{"formula": "Pd14InBi", "sg": "P4/mmm", "xc": "DFT-r2SCAN", "volume [Å³ per atom]": 15.7}
{"formula": "Pb3Bi2O8", "sg": "C2/m, monoclinic", "xc": "DFT-r2SCAN", "volume [Å³ per atom]": 17.1}
{"formula": "Sr3RhTi2O9", "sg": "P-3m1, trigonal", "xc": "DFT-r2SCAN", "volume [Å³ per atom]": 11.9}
{"formula": "CaCl2-type RuO2", "xc": "DFT-PBEsol", "volume [Å³ per atom]": 10.3, "experiment": "RuO2 (P42/mnm): volume = 10.45 Å³/atom (diffraction)"}
{"formula": "SnCd4Se2Te3", "sg": "R3m, rhombohedral", "xc": "DFT-r2SCAN", "volume [Å³ per atom]": 26.7}
{"formula": "MnSc3O7", "sg": "P21, monoclinic", "xc": "r²SCAN+U", "volume [Å³ per atom]": 10.7}
{"formula": "MnAl2SnO6", "sg": "R3, rhombohedral", "xc": "MACE-MPA-0 (machine-learned potential)", "volume [Å³ per atom]": 10.5}
{"formula": "K2Na2PbO4", "sg": "C2/m, monoclinic", "xc": "DFT (LDA)", "volume [Å³ per atom]": 16.2}
{"formula": "chalcopyrite CuGaS2", "sg": "I-42d, tetragonal", "xc": "DFT-PBEsol", "volume [Å³ per atom]": 18.3, "experiment": "volume = 18.75 Å³/atom (diffraction)"}
{"formula": "IrSi", "sg": "P21/c", "xc": "BEEF-vdW", "volume [Å³ per atom]": 14.1, "experiment": "IrSi (Pnma): volume = 13.99 Å³/atom (diffraction)"}
{"formula": "NiO2", "sg": "R-3m", "xc": "r²SCAN+U", "volume [Å³ per atom]": 10.3}
{"formula": "HfTiNi", "sg": "Pnma, orthorhombic", "xc": "HSE12s", "volume [Å³ per atom]": 16.5}
{"formula": "Ag2Te2Se", "sg": "C2/m, monoclinic", "xc": "r²SCAN+rVV10", "volume [Å³ per atom]": 25.8}
{"formula": "Cu2Ga2SeS3", "sg": "C2, monoclinic", "xc": "DFT-r2SCAN", "volume [Å³ per atom]": 19.3}
{"formula": "alpha-CuAlBr4", "xc": "DFT-PBEsol", "volume [Å³ per atom]": 28.5, "experiment": "volume = 29.04 Å³/atom (293 K, diffraction)"}
{"formula": "NiPt4Au", "sg": "P4/mmm, tetragonal", "xc": "DFT-r2SCAN", "volume [Å³ per atom]": 14.9}
{"formula": "AcGeF7", "sg": "P21/m", "xc": "DFT-r2SCAN", "volume [Å³ per atom]": 15.2}
{"formula": "C10H8CoN14", "sg": "C2/c, monoclinic", "xc": "r²SCAN+rVV10", "volume [Å³ per atom]": 11.2}
{"formula": "LiBa2Pb6", "sg": "Fm-3m, cubic", "xc": "DFT-r2SCAN", "volume [Å³ per atom]": 32.4}
{"formula": "Co6CuAg", "sg": "Pmm2, orthorhombic", "case": "at 7.5 GPa", "xc": "CHGNet 0.3.0 (machine-learned potential)", "volume [Å³ per atom]": 11.5}
{"formula": "BaNbP2", "sg": "R-3m, rhombohedral", "xc": "DFT-r2SCAN", "volume [Å³ per atom]": 22.6}
{"formula": "ZrNb2N", "sg": "P4/nmm, tetragonal", "xc": "DFT-r2SCAN", "volume [Å³ per atom]": 15.4}
{"formula": "SnTe2", "sg": "Fd-3m, cubic", "xc": "DFT-PBEsol", "volume [Å³ per atom]": 30.4}
{"formula": "alpha-Co2SiO4", "xc": "vdW-DF3-opt2", "volume [Å³ per atom]": 10.2, "experiment": "volume = 10.62 Å³/atom (diffraction)"}